* Mg$_{2}$ZnN$_{2}$ (magnesium zinc nitride) (space group No. 139), Mg-on-Zn antisite defect (Mg$_{Zn}$), μ$_{i}$ fixed by the host's decomposition phases: r2SCAN with HSE06 band edges (remark: further charges may be stable) E$_{form}$ (E$_{F}$ at midgap) 1.39 eV
* wurtzite MgTe, N incorporated on the Te sublattice (N$_{Te}$): r2SCAN+rVV10 with HSE06 band edges (-/0) thermodynamic transition level above the valence band edge 0.63 eV, (-/0) thermodynamic transition level below the conduction band edge 2.75 eV
* pyrite IrTe$_{2}$: r²SCAN ratio of absorption cross-section to particle volume for a small sphere suspended in water at wavelengths of 400 to 700 nm 7.3 μm²/μm³, ratio of absorption cross-section to particle volume for a small sphere suspended in water at wavelengths of 700 to 1350 nm 9.2 μm²/μm³
* Y$_{5}$SbAs$_{4}$ (space group No. 87): r2SCAN+rVV10 modulus of rigidity (G) 53.5 GPa, modulus of elasticity in tension 131 GPa, Poisson ratio (ν) 0.22, theoretical density 5.65 g/cm³, bulk modulus −V(∂P/∂V) 79.0 GPa, universal anisotropic index 0.63
* SnPbSSe (space group No. 59): AM05+SOC mean atomic volume 26.0 Å^3/atom
* InAl$_{3}$AsSb$_{3}$ (space group No. 8), (001) biaxial strain, ε = +3%: HSE minimum optical phonon frequency ω$_{min}$ at the Γ point (imaginary modes negative) 47.75 1/cm
* Rh (space group Cmcm): r²SCAN mean atomic volume 13.9 Å^3/atom [experimental value: Rh (Fm-3m): volume = 13.75 Å³/atom (diffraction)]
* SnGe$_{3}$ (tin germanide) (space group No. 156), neutral Sn-on-Ge antisite defect (Sn$_{Ge}$) (site 5 of 6), 32-atom supercell: r2SCAN+rVV10 mean density of states in a window of roughly ±0.4 eV centred on E$_{F}$ 0.155 states/eV per atom
* La3Ga2Ge4 (space group C2/m): r²SCAN mean Bader basin volume V$_{Bader}$ of La 23.7 Å^3, mean Bader basin volume V$_{Bader}$ of Ga 21.5 Å^3, mean Bader basin volume V$_{Bader}$ of Ge 25.1 Å^3
* monoclinic CoAs$_{2}$: r²SCAN magnetization M 0.00 μ_B/atom
* Zr$_{2}$SbSe$_{6}$ (space group No. 12): r2SCAN+rVV10 Zr 4d PDOS at E$_{F}$ (states/eV/Zr atom) 0.24, Sb 5s PDOS at E$_{F}$ (states/eV/Sb atom) 0.38, Sb 5p PDOS at E$_{F}$ (states/eV/Sb atom) 0.019, Se 4p PDOS at E$_{F}$ (states/eV/Se atom) 0.22
* amorphous Al$_{0.6}$Ti$_{0.4}$O$_{1.7}$/GaN interface: r2SCAN with hybrid band edges (remark: a learned potential made the glass) valence-edge offset (barrier for holes) 1.17 eV